Simulation summary

We ran SevenNet-0 (machine-learned potential) on Fe1 Rh1 Ti4 (P4/mmm, tetragonal) and found that its arithmetic mean of the Voigt and Reuss shear moduli is 33.11 GPa, its Young's modulus (Voigt–Reuss–Hill average) is 93.00 GPa, its c11 is 214.6 GPa, its c12 is 144.2 GPa, its c13 is 141.5 GPa and its c33 is 184.3 GPa.
When In1 Sc2 Sn3 (I41/amd, tetragonal) is calculated with r2SCAN, the volume per atom is 23.2 Å³/atom.
We ran r2SCAN on a film of largely disordered W3Y on a-HfO2 (remark: a learned potential made the glass) and found that its work function of the metal surface exposed by separating the interface is 3.257 eV and its W_sep (unrelaxed) is 4.017 J m-2.
We ran r2SCAN+U on Ba1 Fe1 K1 O3 (Cmce, orthorhombic) and found that its energy separation to the next valence band of the same spin is 0.00 eV.
When LaZrNi10 (Pmmm) is calculated with r2SCAN, the ⟨q_Bader⟩(La) is 1.43 e, the ⟨q_Bader⟩(Zr) is 1.77 e and the ⟨q_Bader⟩(Ni) is -0.32 e.
When Ag1 Ba2 O4 Sc1 (P4/mmm, tetragonal) is calculated with HSE06, the volume per atom is 17.9 Å³/atom.
When Nb5 Ti1 (Cmmm, orthorhombic) (at 10 GPa) is calculated with r2SCAN+SOC, the D(E) averaged from about 0.2 eV below to about 0.2 eV above E_F is 1.400 states/eV per atom.
When Cs1 Ga1 H3 (C2/m, monoclinic) is calculated with r2SCAN, the ρ is 3.05 g/cm3 and the cohesive energy per atom is 2.38 eV atom⁻¹.
We ran r2SCAN on CoV2Se4 (C2/m) and found that its bulk modulus B is 71 GPa.
We ran r2SCAN + SOC on Au1 Sr1 Te3 Y1 (P21/m, monoclinic) (remark: The undoped crystal's own electrons and holes change the coefficient by 10 μV/K or more up to 10¹⁸ per cm³ at 600 K and up to 10¹⁹ at 900 K, and the second set's often at heavier doping and lower temperature too. Those values hang on the gap, and on giving electrons and holes the same relaxation time. r2SCAN usually makes a gap too narrow. HSE06 gives these bands a gap of 0.79 eV) and found that its undoped σ/τ along the least conducting axis at 300 K is 2.9e-05 ×10¹⁸ per Ω m s, its undoped σ/τ along the least conducting axis at 600 K is 0.0085 ×10¹⁸ per Ω m s and its undoped σ/τ along the least conducting axis at 900 K is 0.068 ×10¹⁸ per Ω m s.
When Al1 B4 Bi1 Ga2 O12 (C2, monoclinic) (at 600 K) is calculated with r2SCAN, the intragranular κ_lat along the a axis (grain size 100 nm) is 3.0 W/(m·K), the lattice thermal conductivity along the b axis within a single 100 nm grain is 3.1 W/(m·K) and the grain-interior phonon thermal conductivity parallel to c at 100 nm grain size is 3.0 W/(m·K).
We ran MS1 on Mg1 Pd2 Sc3 (P4/mmm, tetragonal) and found that its heat of formation is -0.67 eV atom⁻¹.
When cubic hafnium oxide is calculated with r2SCAN shifted to the HSE06 gap, the zero-frequency electronic refractive index is 2.14, the high-frequency dielectric constant is 4.57, the refractive index at 589 nm is 2.17, the reciprocal dispersive power is 47, the photon energy hν at the 1 per micron onset of direct absorption is 6.15 eV and the calculated onset–gap separation (E_onset − E_gap) is 0.74 eV. Experimentally, HfO2 (phase not stated) has a refractive index of 2.08 (at 600 nm, 298 K) and an electronic permittivity of 4 (refractive index squared).
When HfNbIr6 (P4/mmm) is calculated with r2SCAN, the interband imaginary permittivity ε″ at 3 eV is 29 and the interband imaginary permittivity ε″ at 5 eV is 13.
When K2 Rb1 S4 U1 (P2/m, monoclinic) is calculated with HSE06, the calculated E_g^dir is 2.31 eV.
When a (10-11)-oriented surface of Ga1 N5 Sr6 (P63/mcm, hexagonal) (outermost layer GaN, subsurface Sr, from the bulk band edges) is calculated with r2SCAN, the conduction band minimum below the vacuum level is 2.19 eV.
When Br6 Cr1 Tl4 (P4/mnc, tetragonal) is calculated with r2SCAN+U+rVV10, the heat of formation is -0.96 eV atom⁻¹.
We ran an estimate of Ce³⁺'s light (PBEsol ΔSCF and a learned potential's force constants) on LaYS3 (Ibca) and found that its estimated Stokes shift for trivalent cerium is 0.26 eV and its predicted full width at half maximum of each of the two Ce³⁺ emission sub-bands at 300 K is 203 meV.
When In1 Li1 Pd1 Zr1 (F-43m, cubic) (temperature: 600, bands: hse06, carriers: holes, doping: 19) is calculated with derived from AMSET without the carriers' screening of phonons (r2SCAN's bands fitted to HSE06's, with spin-orbit coupling), and from the phonons' Boltzmann equation (r2SCAN), the peak p-type ZT at 600 K with the lattice thermal conductivity scaled from 300 K is 0.84.
When VMo3 (P4/mmm) is calculated with PBEsol, the bulk modulus B is 263 GPa.
When Al7 Fe5 Sc1 (Imm2, orthorhombic) is calculated with r2SCAN, the ρλ product along the least favorable axis is 41.3 ×10⁻¹⁶ Ω m² and the transport spin polarization is 16 %.
We ran r2SCAN+rVV10 on As5 La4 Mn2 (P-3m1, trigonal) and found that its La 5d PDOS per atom integrated over occupied states is 2.0, its La 4f PDOS per atom integrated over occupied states is 0.2, its band center ε_4f − E_F of occupied La states is -1.91 eV, its Mn 3d PDOS per atom integrated over occupied states is 5.5, its band center ε_3d − E_F of occupied Mn states is -3.83 eV and its As 4s PDOS per atom integrated over occupied states is 1.5.
When Ni4 Ti1 (R-3m, rhombohedral) is calculated with LDA, the D(E) averaged from about 0.4 eV below to about 0.4 eV above E_F is 1.479 states/eV per atom, the spin polarization P close to the Fermi level is -30.94 % and the maximum site-projected spin moment is 0.518 μB.
When Ca1 Cl8 Rb3 Tl3 (R-3m, rhombohedral) is calculated with r2SCAN+rVV10, the calculated band gap E_g is 4.17 eV.